The measured ionization energy of Cm is 578 kJ/mol. Chlorine's ionization energy is 1251 kJ/mol.